{"compound": "Tl2AcRa", "space_group": "Fm-3m", "method": "DFT (r2SCAN)", "ΔE_f [eV atom⁻¹]": -0.38}
{"compound": "cesium tetrafluoroborate (CsBF4)", "space_group": "F-43m", "experiment": "CsBF4 (Pnma): formation enthalpy = -1888 kJ/mol (298.15 K, National Bureau of Standards critical evaluation of thermochemical measurements)", "method": "r2SCAN0", "ΔE_f [eV atom⁻¹]": -3.33}